{"compound": "V4MnRh5", "space_group": "P4/mmm", "method": "DFT (r2SCAN)", "distance to the convex hull [meV/atom]": 36, "cohesive energy [eV per atom]": 5.33, "total DOS at the Fermi energy [per eV per atom]": 0.81, "bare Sommerfeld coefficient [mJ/(mol K²)]": 19.1, "ρ_calc [g cm⁻³]": 9.38}
{"compound": "Sn5Mg3", "space_group": "P4/mmm, tetragonal", "method": "DFT (r2SCAN)", "distance to the convex hull [meV/atom]": 164, "cohesive energy [eV per atom]": 2.66, "total DOS at the Fermi energy [per eV per atom]": 0.46, "bare Sommerfeld coefficient [mJ/(mol K²)]": 8.64, "ρ_calc [g cm⁻³]": 5.66, "formation energy with SOC [eV per atom]": 0.020}
{"compound": "Zr2S", "space_group": "Pnnm", "method": "DFT (r2SCAN)", "distance to the convex hull [meV/atom]": 0.0, "cohesive energy [eV per atom]": 6.03, "total DOS at the Fermi energy [per eV per atom]": 0.55, "bare Sommerfeld coefficient [mJ/(mol K²)]": 3.90, "ρ_calc [g cm⁻³]": 6.36}
{"compound": "Zn7Al", "space_group": "Fm-3m", "method": "DFT (r2SCAN)", "distance to the convex hull [meV/atom]": 35, "cohesive energy [eV per atom]": 1.70, "total DOS at the Fermi energy [per eV per atom]": 0.30, "bare Sommerfeld coefficient [mJ/(mol K²)]": 5.60, "ρ_calc [g cm⁻³]": 6.90}
{"compound": "Ru5Y2GeSi2", "space_group": "P4/mbm, tetragonal", "method": "DFT (r2SCAN)", "distance to the convex hull [meV/atom]": 55, "cohesive energy [eV per atom]": 5.97, "total DOS at the Fermi energy [per eV per atom]": 0.31, "bare Sommerfeld coefficient [mJ/(mol K²)]": 7.3, "ρ_calc [g cm⁻³]": 8.60}
{"compound": "Al5PtNiBa", "space_group": "Imm2, orthorhombic", "method": "DFT (r2SCAN)", "distance to the convex hull [meV/atom]": 18, "cohesive energy [eV per atom]": 4.46, "total DOS at the Fermi energy [per eV per atom]": 0.28, "bare Sommerfeld coefficient [mJ/(mol K²)]": 5.20, "ρ_calc [g cm⁻³]": 5.69, "formation energy with SOC [eV per atom]": -0.668}
{"compound": "YNbGe", "space_group": "P4/nmm", "method": "DFT (r2SCAN)", "distance to the convex hull [meV/atom]": 0.0, "cohesive energy [eV per atom]": 5.57, "total DOS at the Fermi energy [per eV per atom]": 0.32, "bare Sommerfeld coefficient [mJ/(mol K²)]": 2.28, "ρ_calc [g cm⁻³]": 6.63}
{"compound": "ZrTaB3", "space_group": "Cmcm", "method": "DFT (r2SCAN)", "distance to the convex hull [meV/atom]": 29, "cohesive energy [eV per atom]": 7.41, "total DOS at the Fermi energy [per eV per atom]": 0.14, "bare Sommerfeld coefficient [mJ/(mol K²)]": 1.70, "ρ_calc [g cm⁻³]": 9.51, "formation energy with SOC [eV per atom]": -0.964}
{"compound": "CuCr5Se8", "space_group": "F-43m", "method": "DFT (r2SCAN)", "distance to the convex hull [meV/atom]": 17, "cohesive energy [eV per atom]": 3.72, "total DOS at the Fermi energy [per eV per atom]": 0.25, "bare Sommerfeld coefficient [mJ/(mol K²)]": 8.3, "ρ_calc [g cm⁻³]": 5.50}
{"compound": "Mg3Pt12Bi", "space_group": "P4/mmm", "method": "DFT (r2SCAN)", "distance to the convex hull [meV/atom]": 24, "cohesive energy [eV per atom]": 5.21, "total DOS at the Fermi energy [per eV per atom]": 0.74, "bare Sommerfeld coefficient [mJ/(mol K²)]": 28.0, "ρ_calc [g cm⁻³]": 17.28, "formation energy with SOC [eV per atom]": -0.437}
{"compound": "Al10Cu2La", "space_group": "Fmmm, orthorhombic", "method": "DFT (r2SCAN)", "distance to the convex hull [meV/atom]": 40, "cohesive energy [eV per atom]": 3.88, "total DOS at the Fermi energy [per eV per atom]": 0.40, "bare Sommerfeld coefficient [mJ/(mol K²)]": 12.2, "ρ_calc [g cm⁻³]": 4.09}
{"compound": "ZnHfMg14", "space_group": "P-6m2, hexagonal", "method": "DFT (r2SCAN)", "distance to the convex hull [meV/atom]": 73, "cohesive energy [eV per atom]": 1.94, "total DOS at the Fermi energy [per eV per atom]": 0.44, "bare Sommerfeld coefficient [mJ/(mol K²)]": 16.5, "ρ_calc [g cm⁻³]": 2.79, "formation energy with SOC [eV per atom]": 0.042}
{"compound": "Mg4Sc5Y", "space_group": "P4/mmm, tetragonal", "method": "DFT (r2SCAN)", "distance to the convex hull [meV/atom]": 34, "cohesive energy [eV per atom]": 3.13, "total DOS at the Fermi energy [per eV per atom]": 0.96, "bare Sommerfeld coefficient [mJ/(mol K²)]": 22.7, "ρ_calc [g cm⁻³]": 2.78}
{"compound": "Ni6NbSc", "space_group": "Pmm2, orthorhombic", "method": "DFT (r2SCAN)", "distance to the convex hull [meV/atom]": 31, "cohesive energy [eV per atom]": 5.11, "total DOS at the Fermi energy [per eV per atom]": 0.47, "bare Sommerfeld coefficient [mJ/(mol K²)]": 8.80, "ρ_calc [g cm⁻³]": 8.29}
{"compound": "ScAg6F12", "space_group": "R-3, rhombohedral", "method": "DFT (r2SCAN)", "distance to the convex hull [meV/atom]": 9, "cohesive energy [eV per atom]": 3.56, "total DOS at the Fermi energy [per eV per atom]": 0.35, "bare Sommerfeld coefficient [mJ/(mol K²)]": 15.6, "ρ_calc [g cm⁻³]": 5.46}
{"compound": "Ti2CoP", "space_group": "P21/m", "method": "DFT (r2SCAN)", "distance to the convex hull [meV/atom]": 109, "cohesive energy [eV per atom]": 5.22, "total DOS at the Fermi energy [per eV per atom]": 0.70, "bare Sommerfeld coefficient [mJ/(mol K²)]": 6.56, "ρ_calc [g cm⁻³]": 5.59}
{"compound": "AlCr3Hf2", "space_group": "R-3m, rhombohedral", "method": "DFT (r2SCAN)", "distance to the convex hull [meV/atom]": 115, "cohesive energy [eV per atom]": 4.52, "total DOS at the Fermi energy [per eV per atom]": 0.80, "bare Sommerfeld coefficient [mJ/(mol K²)]": 11.28, "ρ_calc [g cm⁻³]": 8.90, "formation energy with SOC [eV per atom]": -0.061}
{"compound": "Ag2NaSbBr8", "space_group": "P2/m, monoclinic", "method": "r²SCAN+rVV10", "distance to the convex hull [meV/atom]": 52, "cohesive energy [eV per atom]": 2.48, "total DOS at the Fermi energy [per eV per atom]": 0.51, "bare Sommerfeld coefficient [mJ/(mol K²)]": 14.5, "ρ_calc [g cm⁻³]": 4.78, "formation energy with SOC [eV per atom]": -0.630}
{"compound": "FePSe", "space_group": "Pmn21, orthorhombic", "method": "DFT (r2SCAN)", "distance to the convex hull [meV/atom]": 77, "cohesive energy [eV per atom]": 3.84, "total DOS at the Fermi energy [per eV per atom]": 0.10, "bare Sommerfeld coefficient [mJ/(mol K²)]": 0.72, "ρ_calc [g cm⁻³]": 6.15, "measured": "FePSe (arsenopyrite type, P21/c): density 6.2 g/cm³ (298 K, X-ray density)"}
{"compound": "ZnCa2Sr5", "space_group": "Pbam, orthorhombic", "method": "DFT (r2SCAN)", "distance to the convex hull [meV/atom]": 56, "cohesive energy [eV per atom]": 1.84, "total DOS at the Fermi energy [per eV per atom]": 0.79, "bare Sommerfeld coefficient [mJ/(mol K²)]": 14.96, "ρ_calc [g cm⁻³]": 2.61}
{"compound": "Mo2Nb4Ta3", "space_group": "C2/m, monoclinic", "method": "DFT (r2SCAN)", "distance to the convex hull [meV/atom]": 38, "cohesive energy [eV per atom]": 6.82, "total DOS at the Fermi energy [per eV per atom]": 1.06, "bare Sommerfeld coefficient [mJ/(mol K²)]": 22.59, "ρ_calc [g cm⁻³]": 11.73, "formation energy with SOC [eV per atom]": -0.063}
{"compound": "Ca2CuZn2Sb3", "space_group": "P63/mmc", "method": "r²SCAN+rVV10", "distance to the convex hull [meV/atom]": 0.0, "cohesive energy [eV per atom]": 3.18, "total DOS at the Fermi energy [per eV per atom]": 0.01, "bare Sommerfeld coefficient [mJ/(mol K²)]": 0.16, "ρ_calc [g cm⁻³]": 5.47, "formation energy with SOC [eV per atom]": -0.642}
{"compound": "BiPd7As2", "space_group": "I4/mmm, tetragonal", "method": "DFT (r2SCAN)", "distance to the convex hull [meV/atom]": 21, "cohesive energy [eV per atom]": 4.01, "total DOS at the Fermi energy [per eV per atom]": 0.51, "bare Sommerfeld coefficient [mJ/(mol K²)]": 12.1, "ρ_calc [g cm⁻³]": 10.78, "formation energy with SOC [eV per atom]": -0.308}
{"compound": "Ga3Pd4MgSr2", "space_group": "P-4m2, tetragonal", "method": "DFT (r2SCAN)", "distance to the convex hull [meV/atom]": 14, "cohesive energy [eV per atom]": 3.75, "total DOS at the Fermi energy [per eV per atom]": 0.49, "bare Sommerfeld coefficient [mJ/(mol K²)]": 11.5, "ρ_calc [g cm⁻³]": 6.81}
{"compound": "Pd2Au8In", "space_group": "C2/m", "method": "DFT (r2SCAN)", "distance to the convex hull [meV/atom]": 59, "cohesive energy [eV per atom]": 3.57, "total DOS at the Fermi energy [per eV per atom]": 0.33, "bare Sommerfeld coefficient [mJ/(mol K²)]": 8.7, "ρ_calc [g cm⁻³]": 16.63, "formation energy with SOC [eV per atom]": -0.118}
{"compound": "CsAg2ZrCl8", "space_group": "P-1", "method": "r²SCAN+rVV10", "distance to the convex hull [meV/atom]": 85, "cohesive energy [eV per atom]": 3.50, "total DOS at the Fermi energy [per eV per atom]": 0.26, "bare Sommerfeld coefficient [mJ/(mol K²)]": 7.2, "ρ_calc [g cm⁻³]": 3.70}
{"compound": "PdFeSe4", "space_group": "C2/m, monoclinic", "method": "r²SCAN+rVV10", "distance to the convex hull [meV/atom]": 55, "cohesive energy [eV per atom]": 3.64, "total DOS at the Fermi energy [per eV per atom]": 0.39, "bare Sommerfeld coefficient [mJ/(mol K²)]": 5.52, "ρ_calc [g cm⁻³]": 6.72}
{"compound": "Ba3Si", "space_group": "Pnma, orthorhombic", "method": "r²SCAN+rVV10", "distance to the convex hull [meV/atom]": 77, "cohesive energy [eV per atom]": 3.15, "total DOS at the Fermi energy [per eV per atom]": 0.43, "bare Sommerfeld coefficient [mJ/(mol K²)]": 4.04, "ρ_calc [g cm⁻³]": 4.15}
{"compound": "AlAg5Sc6", "space_group": "Cmmm, orthorhombic", "method": "DFT (r2SCAN)", "distance to the convex hull [meV/atom]": 0.0, "cohesive energy [eV per atom]": 3.81, "total DOS at the Fermi energy [per eV per atom]": 0.69, "bare Sommerfeld coefficient [mJ/(mol K²)]": 19.4, "ρ_calc [g cm⁻³]": 5.81}
{"compound": "Ti2Si2AsSe", "space_group": "P4mm", "method": "DFT (r2SCAN)", "distance to the convex hull [meV/atom]": 43, "cohesive energy [eV per atom]": 4.80, "total DOS at the Fermi energy [per eV per atom]": 0.34, "bare Sommerfeld coefficient [mJ/(mol K²)]": 4.80, "ρ_calc [g cm⁻³]": 5.32}
{"compound": "NiLaO3", "space_group": "I4/mcm, tetragonal", "method": "r²SCAN+U", "distance to the convex hull [meV/atom]": 0.0, "total DOS at the Fermi energy [per eV per atom]": 0.12, "bare Sommerfeld coefficient [mJ/(mol K²)]": 1.40, "ρ_calc [g cm⁻³]": 7.19, "measured": "NiLaO3 (R-3c): Sommerfeld coefficient 11.7 mJ/(mol K²) (on a single crystal); NiLaO3 (perovskite, R-3c): density 7.212 g/cm³ (from unit-cell volume)"}
{"compound": "Ta3CP", "space_group": "Cmcm, orthorhombic", "method": "DFT (r2SCAN)", "distance to the convex hull [meV/atom]": 74, "cohesive energy [eV per atom]": 7.73, "total DOS at the Fermi energy [per eV per atom]": 0.48, "bare Sommerfeld coefficient [mJ/(mol K²)]": 5.60, "ρ_calc [g cm⁻³]": 14.01, "formation energy with SOC [eV per atom]": -0.757}